DFT (r2SCAN) predicts that FeNi2Ir3 in #12 has a largest spin moment within a sphere of 3.19 μB.
DFT (r2SCAN) gives Sc2MnSi in Amm2 an elastic constant (C44) of 35.5 GPa, an elastic constant (C55) of 68.8 GPa and an elastic constant (C66) of 82.6 GPa.
r2SCAN+U gives Cu2O(SO4) in #12 a spin moment of Cu of 0.70 μB. In the lab, it shows an ordered moment of 0.86 μB (monoclinic dolerophanite, for Cu, 1.5 K, neutron powder diffraction).
r2SCAN+U predicts that Ba2AgCo3F12 in #12 has an other spins edge below the valence band top of 0.02 eV and an other spins edge above the conduction band bottom of 2.78 eV.
DFT (r2SCAN) gives AgHgPS4 in Pc a mean longitudinal polar phonon of 20 meV.
MACE-MPA-0 (machine-learned potential) predicts that Ti2Nb4Ni9 in #2 has a shear modulus (Hill average) of 57.39 GPa, a Young's modulus (Hill average) of 154.7 GPa, an energy relative to the Cm order of 0.878 meV/atom, a Poisson's ratio (Hill average) of 0.348, a longitudinal speed of sound in a polycrystal of 5.482 km/s and a transverse speed of sound in a polycrystal of 2.648 km/s.
DFT (PBEsol) predicts that Na2CuAg3Cl6 in #5 (-3.6% equibiaxial strain in (100), other strain components zero) (remark: doubtful) has a mean electronic relative permittivity of 3.778 and a long-wavelength refractive index (mean over directions) of 1.944.
DFT (r2SCAN) gives MgCdS2 in #160 an isochoric specific heat at 298 K of 0.448 J/(g K).
r2SCAN+rVV10 gives La4C2Cl5 in #71 a daylight through a 10 nm film of 55 %, a width of hyperbolic range of 0.71 eV and a mean interband ε2 from 800 to 2500 nm of 2.2.
DFT (r2SCAN) gives La9In4 in #87 a density of 6.40 g/cm³, an energy above competing phases of 23 meV/atom, a cohesive energy of 3.90 eV/atom and a states at Fermi level of 1.11 per eV per atom.
DFT (r2SCAN) predicts that Bi2Ti3(PO4)6 in #146 has an elastic constant (C15) of 0.8 GPa.
r2SCAN with HSE06 band edges gives a vacancy on the N sublattice in Ca3HfZr2N6 in #12 (Wyckoff position 4i (0.17, 0, 0.06)) (remark: further charges may be stable) a transition level above valence band (+3/+2) of 0.38 eV and a transition level below conduction band (+3/+2) of 1.03 eV.
DFT (r2SCAN) predicts that Th5Fe19P12 in #12 has a magnetic moment of 0.00 μB per atom.
HSE12s predicts that a Pt4Pd3Sb(100) slab in #139 (9.9-Å-thick slab) has a work function of 5.14 eV.
DFT (r2SCAN) predicts that PtPd2Tl in P4/mmm (+1.6% biaxial strain in the (001) plane) has a lattice constant a of 4.178 Å, a lattice constant c of 3.854 Å, a density of 15.12 g/cm³, a mean distance to the nearest neighbour of 2.842 Å, a shortest distance from Pd to its first shell of neighbours of 2.842 Å and a longest distance from Pd to its first shell of neighbours of 2.954 Å.
DFT (r2SCAN) predicts that Nb2PdPt9 in #123 has a field gradient Vzz (Nb) of -0.40 ×10²¹ V/m², a field gradient's asymmetry (Nb) of 0.00, a quadrupole coupling size (Nb) of 3.08 MHz, a highest NQR line (Nb) of 0.513 MHz, a field gradient Vzz (Pd) of -2.12 ×10²¹ V/m² and a field gradient's asymmetry (Pd) of 0.00.